Calculated properties

Ru2Co3Ag3 (#25) / HSE12 / D(E) averaged from about 0.2 eV below to about 0.2 eV above EF: 0.233 states/eV per atom / spin polarization ratio near the Fermi energy: -18.65 % / largest on-site spin moment: 2.362 Bohr magnetons
Ru5GaAl6 (Immm) / r2SCAN / electric field gradient Vzz at Ga: 6.76 ×10²¹ V/m² / EFG asymmetry parameter η at the Ga site: 0.63 / magnitude of e²qQ/h at the Ga site: 27.9 MHz / highest nuclear quadrupole resonance frequency of gallium: 14.9 MHz
ZrCu5P (#123) / PET-MAD-S 1.6 (machine-learned potential) / B0: 119 GPa
Zn5Se4S (#160), S-site F, in the growth environment that most promotes this defect / r²SCAN with HSE06 band edges / formation energy (EF = Eg/2): 0.88 eV
Zr2Rh2BiAs (#6) / r2SCAN / E_hull: 35 meV atom⁻¹ / cohesive energy: 5.54 eV atom⁻¹ / theoretical density: 9.16 g cm⁻³ / SOC-corrected formation energy: -0.942 eV atom⁻¹
Pm-3m BaSnO3 (100)/I41/a BaMoO4 (001) / r²SCAN+rVV10 with HSE06 band edges / valence band offset of BaSnO3 with respect to BaMoO4: 1.44 eV / conduction band offset of BaSnO3 with respect to BaMoO4: -1.50 eV
C4Se6 (#14) / rVV10 (remark: doubtful) / electron effective mass m*: 1.37 mₑ
Sr4Ta2O9 (P63/m), Ti on Ta's site, in the growth that favours it most / r²SCAN with HSE06 band edges / defect formation energy of the +1 charge state for EF at the valence band edge: 0.29 eV / defect formation energy of the 0 charge state for EF at the valence band edge: 1.72 eV / defect formation energy of the -1 charge state for EF at the valence band edge: 2.91 eV / defect formation energy of the -2 charge state for EF at the valence band edge: 8.21 eV
Fd-3m LaRh2 (100)/I4/mmm Sr2TiO4 (001) / r²SCAN+rVV10 / shortest interfacial contact distance: 2.07 Å / potential step due to the interface dipole: 2.36 eV
rock-salt SrO (Fm-3m) / AM05 / atomic volume: 16.9 Å³/atom [observed: volume = 17.01 Å³/atom (diffraction)]
V2Ni7 (C2/m) / SevenNet-l3i5 (machine-learned potential) / atomic volume: 11.2 Å³/atom
LaBiO4 (#15) / HSE06 / calculated min. direct gap: 2.47 eV
smithsonite (zinc carbonate), at a pressure of 3 GPa / PBEsol / frequency of the lowest Γ-point optical mode (negative values denote imaginary frequencies): 147.3 cm^-1 / direction-averaged lattice contribution to the thermal conductivity at 300 K: 6.370 W/(m K) / lattice contribution to the thermal conductivity normal to the c axis at 300 K: 6.219 W/(m K) / c-axis component of the lattice thermal conductivity tensor at 300 K: 6.671 W/(m K) / isotopically pure lattice thermal conductivity κ_pure at 300 K, averaged over x, y and z: 6.478 W/(m K) [observed: ZnCO3 (R-3c): thermal conductivity = 3.47 W/(m K) (polycrystal, 308 K, Birch-type apparatus on machined disks), thermal conductivity = 3.31 W/(m K) (polycrystal, 99% dense, 308 K, measured on a machined disk)]
AlVO4 (C2/m), interstitial Al / r²SCAN with HSE06 band edges / FWHM at 300 K of the luminescence from hole capture by a centre of charge +2: 0.59 eV
Cd2Si2As3P (#5) / r2SCAN (remark: signs depend on the cell's orientation) / piezoelectric strain constant d14: 2.6 pC/N / piezoelectric strain constant d16: 0.2 pC/N / piezoelectric strain constant d21: 1.5 pC/N / piezoelectric strain constant d22: -0.3 pC/N / piezoelectric strain constant d23: -1.5 pC/N / piezoelectric strain constant d25: -0.9 pC/N
LaNiZn (#129), at the lattice parameters of LaNiAl / PBEsol / ρλ product along [001]: 8.172 10⁻¹⁶ Ω m²
Ga5O7(OH) (#186) / r2SCAN / one-dimensional rms displacement of Ga atoms at 0 K: 0.036 Å / one-dimensional rms displacement of O atoms at 0 K: 0.051 Å / one-dimensional rms displacement of H atoms at 0 K: 0.144 Å
MgMn2(BO3)2 (#148) / r²SCAN+U / ratio of bulk to shear moduli (K/G): 2.28 / longitudinal sound velocity: 7.49 km s⁻¹ / transverse sound velocity: 3.94 km s⁻¹ / average sound velocity: 4.41 km s⁻¹ / Debye temperature: 613 K / theoretical minimum κL: 1.9 W/(m K)
Sr8PdN4 (#166) / r²SCAN+rVV10 / B0: 34 GPa
GeSiON2 (Cm) / HSE06 / calculated electronic band gap: 5.26 eV
Ba2Cu(AsO4)2 (#12), T/K = 300 / r2SCAN / median mean free path of heat-carrying phonons: 15 nm / median group velocity of heat-carrying phonons: 2.2 km s⁻¹ / median lifetime of heat-carrying phonons: 6.1 ps
orthorhombic perovskite lanthanum gallate, (001) biaxial strain, ε = +1.5% / r²SCAN+D4 / atomic volume: 11.9 Å³/atom [observed: unstrained LaGaO3 (Pnma): volume = 11.74 Å³/atom (diffraction)]
In3PAs2 (#119) / HSE06 / calculated electronic band gap: 0.69 eV [observed: In3PAs2 (alloy, F-43m): band gap = 0.7 eV (0 K, transmission edge and photoluminescence)]
RbNaSiS3 (#2) / r²SCAN + SOC / r2SCAN-calculated gap including spin-orbit effects: 3.48 eV